[r2SCAN] paratellurite (TeO2): elastic constant (C11) = 52.1 GPa, elastic constant (C12) = 46.4 GPa, elastic constant (C13) = 18.3 GPa, elastic constant (C33) = 89.1 GPa, elastic constant (C44) = 26.6 GPa, elastic constant (C66) = 60.7 GPa [measured: C11 = 56 GPa (paratellurite, single crystal, constant electric field), C12 = 51 GPa (tetragonal, single crystal), C13 = 21.2 GPa (paratellurite, 298 K), C33 = 105.8 GPa (single crystal), C44 = 26.9 GPa (single crystal, resonant ultrasound down to 10 K), C66 = 65.9 GPa (tetragonal, single crystal, 298 K)]
[r2SCAN] lanthanum yttrium nitride (LaY2N3) (C2/m): elastic constant (C44) = 101 GPa, elastic constant (C55) = 101 GPa, elastic constant (C66) = 96.1 GPa, elastic constant (C15) = 1.4 GPa, elastic constant (C25) = -3.5 GPa, elastic constant (C35) = -0.8 GPa
[r²SCAN+U] laihunite (Fe3Si2O8): elastic constant (C11) = 213 GPa, elastic constant (C12) = 69.4 GPa, elastic constant (C13) = 89.5 GPa, elastic constant (C22) = 259 GPa, elastic constant (C23) = 98.9 GPa, elastic constant (C33) = 243 GPa
[r2SCAN] Ca2Zn3Al (Cm): elastic constant (C46) = 7.1 GPa
[r2SCAN] Ca3Ru2Ga9 intermetallic (Immm): elastic constant (C11) = 167 GPa, elastic constant (C12) = 60.1 GPa, elastic constant (C13) = 48.9 GPa, elastic constant (C22) = 121 GPa, elastic constant (C23) = 53.7 GPa, elastic constant (C33) = 141 GPa
[r2SCAN] CaRhPdGa2 intermetallic (I-4m2): elastic constant (C11) = 139 GPa, elastic constant (C12) = 78.5 GPa, elastic constant (C13) = 72.7 GPa, elastic constant (C33) = 140 GPa, elastic constant (C44) = 41.7 GPa, elastic constant (C66) = 64.6 GPa
[r²SCAN+rVV10] C6H16Cl2P2Sn (P-1): elastic constant (C44) = 8.0 GPa, elastic constant (C55) = 9.5 GPa, elastic constant (C66) = 5.4 GPa, elastic constant (C14) = 0.9 GPa, elastic constant (C15) = 0.7 GPa, elastic constant (C16) = -0.6 GPa
[r2SCAN] SrMg11Al (C2/m): elastic constant (C46) = -0.6 GPa
[r2SCAN] cadmium beryllium sulfide (Cd4BeS5) (I-4): elastic constant (C11) = 90.8 GPa, elastic constant (C12) = 49.7 GPa, elastic constant (C13) = 57.2 GPa, elastic constant (C33) = 87.0 GPa, elastic constant (C44) = 32.3 GPa, elastic constant (C66) = 25.8 GPa
[r²SCAN+U+rVV10] aluminum vanadium chloride (Al2VCl8) (C2/c): elastic constant (C46) = -3.6 GPa
[r²SCAN+U and HSE06] silver manganese vanadium oxide (AgMnV2O7) (C2): elastic constant (C11) = 140 GPa, elastic constant (C12) = 59.3 GPa, elastic constant (C13) = 78.8 GPa, elastic constant (C22) = 94.0 GPa, elastic constant (C23) = 84.9 GPa, elastic constant (C33) = 168 GPa
[r2SCAN] TaFe4 (I4/m): elastic constant (C11) = 271 GPa, elastic constant (C12) = 136 GPa, elastic constant (C13) = 148 GPa, elastic constant (C33) = 231 GPa, elastic constant (C44) = 79.8 GPa, elastic constant (C66) = 64.1 GPa
[r2SCAN] YMnAl4 intermetallic (Pmma): elastic constant (C11) = 154 GPa, elastic constant (C12) = 65.1 GPa, elastic constant (C13) = 44.8 GPa, elastic constant (C22) = 163 GPa, elastic constant (C23) = 47.4 GPa, elastic constant (C33) = 172 GPa
[r2SCAN] La2RuCu intermetallic (Amm2): elastic constant (C11) = 72.6 GPa, elastic constant (C12) = 56.5 GPa, elastic constant (C13) = 55.5 GPa, elastic constant (C22) = 85.2 GPa, elastic constant (C23) = 49.8 GPa, elastic constant (C33) = 55.5 GPa
[r2SCAN] Li2NaPO4 (Pnma): elastic constant (C44) = 58.1 GPa, elastic constant (C55) = 22.8 GPa, elastic constant (C66) = 58.7 GPa
[r2SCAN] palladium aluminum silicide (Pd4Al3Si) (R3): elastic constant (C15) = -4.4 GPa
[r2SCAN] MgAg6Sn (P4/mmm): elastic constant (C11) = 137 GPa, elastic constant (C12) = 48.1 GPa, elastic constant (C13) = 81.3 GPa, elastic constant (C33) = 106 GPa, elastic constant (C44) = 43.0 GPa, elastic constant (C66) = 6.1 GPa
[r2SCAN] nickel indium selenide (Ni8In2Se) (P4/mmm): elastic constant (C11) = 232 GPa, elastic constant (C12) = 140 GPa, elastic constant (C13) = 138 GPa, elastic constant (C33) = 229 GPa, elastic constant (C44) = 83.3 GPa, elastic constant (C66) = 84.9 GPa
[r2SCAN] NbVWRu (F-43m): elastic constant (C11) = 466 GPa, elastic constant (C12) = 148 GPa, elastic constant (C44) = 93.3 GPa
[r2SCAN] Sc3Rh2Pd intermetallic (P4/mmm): elastic constant (C11) = 216 GPa, elastic constant (C12) = 88.2 GPa, elastic constant (C13) = 114 GPa, elastic constant (C33) = 188 GPa, elastic constant (C44) = 54.0 GPa, elastic constant (C66) = 47.1 GPa
[r²SCAN+rVV10] C22H4F8O2 (P-1): elastic constant (C24) = 2.3 GPa, elastic constant (C25) = -3.9 GPa, elastic constant (C26) = -2.8 GPa, elastic constant (C34) = 7.2 GPa, elastic constant (C35) = 16.2 GPa, elastic constant (C36) = -1.7 GPa
[r2SCAN] niobium sulfide (Nb14S5) (Pnma): elastic constant (C44) = 97.0 GPa, elastic constant (C55) = 84.0 GPa, elastic constant (C66) = 88.0 GPa
[r2SCAN] Y6CSe2S3 (C2/m): elastic constant (C46) = -13.0 GPa
[r2SCAN] La6CS5 (C2/m): elastic constant (C11) = 143 GPa, elastic constant (C12) = 46.5 GPa, elastic constant (C13) = 63.2 GPa, elastic constant (C22) = 143 GPa, elastic constant (C23) = 62.8 GPa, elastic constant (C33) = 124 GPa